DFT results

According to r²SCAN, tetragonal Sr<sub>2</sub>MgAg<sub>7</sub> (P-4m2, tetragonal) has an energy of formation of -0.16 eV/atom.
According to PET-MAD-S 1.6 (machine-learned potential), tetragonal Ba<sub>4</sub>SnF<sub>10</sub> (I4/m, tetragonal) (remark: without LO-TO splitting) has a top optical phonon of 311 cm-1.
At the r²SCAN+rVV10 level, monoclinic KGeBrF<sub>2</sub> (P2<sub>1</sub>/m, monoclinic) shows an electron density of states mass of 3.5 m_e, an effective density of conduction states at 300 K of 1.7e+20 per cm³, a distance to the next conduction band of 0.00 eV, a hole mass of 1.8 m_e, a hole density of states mass of 5.1 m_e and an effective density of valence states at 300 K of 2.9e+20 per cm³.
At the r²SCAN+rVV10 level, Ba4GeSiS8 (Pmc21) shows an energy above hull of 10 meV/atom, a cohesive energy of 4.85 eV/atom and a density of 4.08 g/cm³.
At the r²SCAN level, monoclinic Li<sub>5</sub>SbO<sub>5</sub> (C2/m, monoclinic) shows an elastic constant (C11) of 175 GPa, an elastic constant (C12) of 66.3 GPa, an elastic constant (C13) of 33.3 GPa, an elastic constant (C22) of 244 GPa, an elastic constant (C23) of 46.0 GPa and an elastic constant (C33) of 228 GPa.
At the r²SCAN + spin-orbit coupling level, electrons in the conduction band of triclinic NaC<sub>3</sub>H<sub>2</sub>O<sub>3</sub>N<sub>3</sub>·H<sub>2</sub>O (P-1, triclinic) (remark: The electrons are so heavy that they may hop rather than move in bands, which the calculation assumes) shows a highest power factor over relaxation time (300 K) of 4.9 ×10¹⁰ W/(m K² s), a highest power factor over relaxation time (600 K) of 6.0 ×10¹⁰ W/(m K² s) and a highest power factor over relaxation time (900 K) of 6.7 ×10¹⁰ W/(m K² s).
At the r²SCAN level, hexagonal LaNi<sub>4</sub>B (P6/mmm, hexagonal) shows an interband ε2 (3 eV) of 15 and an interband ε2 (5 eV) of 8.0.
According to HSE12s, tetragonal IrPt<sub>2</sub>Zn (P4/mmm, tetragonal) has a lowest optical phonon at the zone centre (negative if imaginary) of 107.8 cm⁻¹.
At the r²SCAN level, hexagonal SrIr<sub>4</sub>Ga<sub>6</sub> (P-6m2, hexagonal) shows a resistivity times mean free path along worst axis of 33.0 ×10⁻¹⁶ Ω m².
According to r²SCAN+rVV10, orthorhombic CsAgPuS<sub>3</sub> (Cmcm, orthorhombic) has an electrons per atom (filled shells, Cs 5p) of 6.0, a band centre from the valence band top (filled shells, Cs 5p) of -8.13 eV, an electrons per atom (filled shells, Ag 4d) of 9.7, a band centre from the valence band top (filled shells, Ag 4d) of -3.98 eV, an electrons per atom (filled shells, Pu 6d) of 2.4 and an electrons per atom (filled shells, Pu 5f) of 5.1.
According to r²SCAN and r²SCAN+rVV10, defect chalcopyrite CdIn<sub>2</sub>Te<sub>4</sub> has an electronic permittivity of 8.45, an ionic permittivity of 3.01, a refractive index of 2.91, a birefringence of 0.008, a reflectance below the gap of 0.238 and an electronic polarisability of 42.0 Å³ per formula unit.
According to GGA-PBEsol, cubic Ba<sub>2</sub>GaSbO<sub>6</sub> (Fm-3m, cubic) (remark: doubtful) has a hole mass (harmonic mean over directions) of 0.972 m_e.
According to HSE06 + spin-orbit coupling, electrons in the conduction band of rhombohedral Bi<sub>2</sub>GeSe<sub>4</sub> (R3m, rhombohedral) has a highest power factor over relaxation time (with a coefficient of at least 100 microvolt per K, 300 K) of 4.6 ×10¹⁰ W/(m K² s) and a highest power factor over relaxation time (with a coefficient of at least 100 microvolt per K, 900 K) of 30 ×10¹⁰ W/(m K² s).
According to r²SCAN+D4, trigonal Ge<sub>2</sub>Sb<sub>2</sub>Se<sub>5</sub> (P-3m1, trigonal) has a net moment of 0.00 μB/atom.
At the GGA-PBEsol level, tetragonal NaCuGaBO<sub>4</sub> (I-4, tetragonal) shows a lowest optical phonon at the zone centre (negative if imaginary) of 60.27 cm⁻¹.
At the r²SCAN+D3(BJ) level, tetragonal AgAl<sub>3</sub>As<sub>2</sub>Te<sub>2</sub> (P-4m2, tetragonal) (-1.6% equibiaxial strain in (100)) (remark: doubtful) shows a mean electronic relative permittivity of 8.011 and a long-wavelength refractive index (mean over directions) of 2.830.
According to r²SCAN+D3(BJ), trigonal MgAl<sub>2</sub>SnO<sub>6</sub> (P-3m1, trigonal) (under an applied pressure of 4.5 GPa) has a volume of 10.5 Å³/atom.
According to r²SCAN, Nb12Al13Co (P1) (middle pair) has a density of states within about 0.4 eV of the Fermi level of 0.529 states/eV per atom.
At the HSE level, interstitial manganese (Mn<sub>i</sub>) diffusion in HfO<sub>2</sub> (polar orthorhombic, q=0, unpaired electrons: 1) (remark: If the spin changes on the way, to 3 unpaired electrons, the barrier in r2SCAN could be as low as 1.61 eV; If the spin changes on the way, to 3 unpaired electrons, the barrier in HSE06 could be as low as 1.47 eV; this method missed its lab check) shows a migration barrier (along [0 0 1]) of 2.31 eV.
According to r²SCAN+rVV10, BaMg2P2 (Fddd) has a nearest neighbours (Mg–P) of 2.53 Å and a nearest neighbours (Ba–P) of 3.23 Å.
According to GGA-PBEsol, orthorhombic WCo (Pmma, orthorhombic) has a density of states within about 0.2 eV of the Fermi level of 0.864 states/eV per atom and a mean Fermi velocity of 3.765 10⁵ m/s.
According to r²SCAN, hexagonal Nb<sub>2</sub>Fe<sub>3</sub>Al (P6<sub>3</sub>/mmc, hexagonal) has a resistivity times mean free path along worst axis of 22.8 ×10⁻¹⁶ Ω m².
According to r²SCAN, orthorhombic BaSrAu<sub>2</sub>Ga<sub>2</sub>Sn<sub>4</sub> (Amm2, orthorhombic) has an energy of formation of -0.55 eV/atom.
According to r²SCAN, Ti4AuZnC2 (P-6m2) has a volume of 13.8 Å³/atom.
According to MACE-MPA-0 (machine-learned potential), thortveitite-type In<sub>2</sub>Si<sub>2</sub>O<sub>7</sub> (-1.5% equibiaxial strain in (010)) has a volume of 12.3 Å³/atom. When unstrained In2Si2O7 (C2/m) is measured, the volume is 11.89 Å³/atom (300 K, diffraction).
At the r²SCAN shifted to the HSE06 gap level, cubic Fr<sub>2</sub>NaGdF<sub>6</sub> (Fm-3m, cubic) shows a refractive index at long wavelengths of 1.54, an electronic permittivity of 2.38, a refractive index at 589 nm of 1.55, a Abbe number of 86, an onset of direct absorption at 1 per μm of 8.47 eV and a theoretical onset above band gap of 0.17 eV.
According to r²SCAN, LaAgAl (C2/m) has an elastic constant (C11) of 95.2 GPa, an elastic constant (C12) of 43.6 GPa, an elastic constant (C13) of 36.1 GPa, an elastic constant (C22) of 124 GPa, an elastic constant (C23) of 38.0 GPa and an elastic constant (C33) of 106 GPa.
According to r²SCAN+rVV10, monoclinic Cu<sub>2</sub>HgSiTe<sub>3</sub>S (Cm, monoclinic) has a band centre from the valence band top (filled shells, Te 5s) of -11.86 eV, an electrons per atom (filled shells, Te 5p) of 4.6, a band centre from the valence band top (filled shells, Te 5p) of -3.38 eV, an electrons per atom (filled shells, S 3p) of 4.8 and a band centre from the valence band top (filled shells, S 3p) of -4.48 eV.
At the r²SCAN level, orthorhombic HfPdSi (Pnma, orthorhombic) shows a theoretical band gap with spin-orbit coupling of 0.00 eV.
According to PBEsol+DMFT, monoclinic Mo<sub>3</sub>VSe<sub>4</sub>Te<sub>4</sub> (Pm, monoclinic) (uniaxial strain ∥ [010]: -4.5%) has a largest lasting moment of a d shell in the paramagnet of 0.503 μB, a largest instantaneous moment of a d shell of 1.921 μB and a mass enhancement of the quasiparticles of 1.323.
According to r²SCAN, MgP2O6 (C2/c) has an energy of formation of -2.60 eV/atom.
According to r²SCAN+rVV10, tetragonal CuCd<sub>2</sub>GaSe<sub>4</sub> (I-42m, tetragonal) (300 K) has a lattice thermal conductivity of 3.7 W/(m K), an isotopically pure lattice thermal conductivity of 3.7 W/(m K), a lattice thermal conductivity in 100 nm grains of 1.9 W/(m K), a lattice thermal diffusivity of 2.3 mm²/s, an isochoric heat capacity of 1.60 MJ/(m³ K) and a heat capacity weighted anharmonic linewidth percent of frequency of 2.9.